First-principles data

| Crystal | Space group | Case | experimental value | Theory | Remark | Result |
|---|---|---|---|---|---|---|
| SrMgGe2O6 | C2/c | - | - | r²SCAN | - | vibrational free energy at 50 K 71 meV/atom; vibrational free energy at 100 K 70 meV/atom; vibrational free energy at 200 K 61 meV/atom; vibrational free energy at 298 K 46 meV/atom; vibrational free energy at 600 K -37 meV/atom; vibrational free energy at 1000 K -202 meV/atom |
| Ir₂ZnGa | P4/mmm | - | - | r²SCAN | - | modulus of rigidity 109 GPa; Young's modulus of elasticity 284 GPa; Poisson ratio 0.31; calculated density 15.8 g/cm^3; hydrostatic bulk modulus 243 GPa; universal anisotropy factor AU 0.11 |
| LaCuO₃ | Ama2 | - | - | r²SCAN | - | εs 14 |
| VCr₂Ga | Ama2 | at 300 K | - | r²SCAN | - | size of cubic forces relative to harmonic forces in per cent for classical thermal motion 13; % of heat-carrying phonon scattering from 4ph processes 8; percentage of lattice thermal conductivity from wave-like tunnelling 1 |
| MoCr₂Ga | P4₂/mmc | - | - | r²SCAN | - | ⟨q_Bader⟩(Mo) -0.10 e; ⟨q_Bader⟩(Cr) 0.32 e; ⟨q_Bader⟩(Ga) -0.55 e |
| CsBeF₃ | Pnma | - | - | r²SCAN | - | closest Be–F contact distance 1.51 Å; closest Cs–F contact distance 2.97 Å |
| α-molybdic oxide | Pnma | - | volume = 12.68 Å³/atom (293 K, diffraction) | r²SCAN+D4 | - | atomic volume 13 Å³/atom |
| Sr₂HgO₂Cl₂ | C2/m | +1% biaxial strain in the (001) plane | - | r²SCAN | without LO-TO splitting | ω_max(Γ) 604 1/cm |
| PbZrO3 | Pbam | (120) surface | - | r²SCAN | - | E_surf 0.8 J/m^2 |
| Zr₆MnBi₂ | P6̄2m | - | - | r²SCAN | - | electric field gradient Vzz at Mn 2.55 ×10²¹ V/m²; asymmetry parameter η of the Mn EFG tensor 0.07; abs(CQ) for Mn 20.4 MHz; Mn NQR frequency ν_NQR (highest line) 6.11 MHz; electric field gradient Vzz at Bi 6.06 ×10²¹ V/m²; asymmetry parameter η of the Bi EFG tensor 0.01 |
| BaIn₂O₄ | P2₁/m | holes | - | HSE06 with spin–orbit coupling | - | maximum PF/τ at room temperature 25 ×10¹⁰ W/(m K² s); maximum PF/τ at 600 K 38 ×10¹⁰ W/(m K² s); maximum PF/τ at 900 K 42 ×10¹⁰ W/(m K² s) |
| K₂OsO₂Cl₄ | I4/mmm | Te_{Cl}, 1 in 16 | - | GGA-PBEsol | - | theoretical energy gap between occupied and unoccupied states 0.318 eV |
| BiPaSe₄ | P2/m | - | - | r²SCAN+rVV10 shifted to the HSE06 gap | - | n(589 nm) nearly ⊥ bc 2.88; refractive index along the b axis at 589 nm 3.57; RI at 589 nm (3° from the c axis) 3.75 |
| LuTaO₄(111̄) [P2/c] on InNbO₄(111̄) [P2/c] | - | - | - | r²SCAN+rVV10 | - | work of separation W_sep 2.53 J/m^2; minimum interfacial distance 1.97 Å; interfacial dipole 0.0431 eV |
| Ti₅TaRh₆ | Immm | - | - | r²SCAN | - | theoretical electronic band gap 0.0 eV |
| CsCuUTe₃ | Cmcm | - | - | r²SCAN+rVV10 | - | magnitude of ms(U) with SOC 2.03 μ_B |
| LaInSe₂ | Amm2 | holes | - | HSE06 with spin–orbit coupling | - | max. power factor/τ (Seebeck magnitude ≥ 100 μV/K, T = 300 K) 3.1 ×10¹⁰ W/(m K² s); max. power factor/τ (Seebeck magnitude ≥ 100 μV/K, T = 600 K) 13 ×10¹⁰ W/(m K² s); max. power factor/τ (Seebeck magnitude ≥ 100 μV/K, T = 900 K) 37 ×10¹⁰ W/(m K² s) |
| TiRhPtGa | I4̄m2 | - | - | r²SCAN | - | N_3d(EF) of Ti in states/(eV·Ti atom) 0.39; N_4d(EF) of Rh in states/(eV·Rh atom) 0.18; N_5d(EF) of Pt in states/(eV·Pt atom) 0.11; N_4s(EF) of Ga in states/(eV·Ga atom) 0.004; N_4p(EF) of Ga in states/(eV·Ga atom) 0.11 |
| Y₁₂Ru₃In₂ | I4/mmm | - | - | r²SCAN | - | magnetisation μ0M 0.032 T; spin polarization of the density of states at the Fermi level 18 % |
| SrCuCrS3 | Cmcm | - | - | r²SCAN | without LO-TO splitting | ω_max(Γ) 330 1/cm |
| Ca₂ZrTaN₄ | P2/m | - | - | r²SCAN | - | σ_abs/V for a small spherical nanoparticle in water at λ = 400–700 nm 4.1 μm²/μm³; σ_abs/V for a small spherical nanoparticle in water at λ = 700–1350 nm 26 μm²/μm³ |
| Sr₂Cu₂ZnO₂S₂ | I4/mmm | - | - | r²SCAN with spin–orbit coupling | - | S (undoped, 900 K) -358 uV/K |
| RbSmMgS₃ | P2₁/m | Rb(3d) photoemission peak, reference: rubidium, in space group 229 | - | r²SCAN | - | core-level binding energy referenced to the VBM 109.38 eV; XPS binding energy shift -2.62 eV; initial-state core-level shift -3.74 eV; final-state contribution to the CLS 1.13 eV |
| C₆H₁₁NO | C2/c | - | - | r²SCAN+rVV10 shifted to the HSE06 gap | - | direct absorption edge (α = 1 μm⁻¹) 6.21 eV; theoretical absorption threshold measured from the band-gap energy 0.15 eV; direct absorption edge (α = 10 μm⁻¹) 6.40 eV; linear absorption coefficient (direct transitions, 589 nm) 0.00 per μm; maximum theoretical PV efficiency for a 0.5-micrometer-thick absorber (direct absorption only) 0.0 % |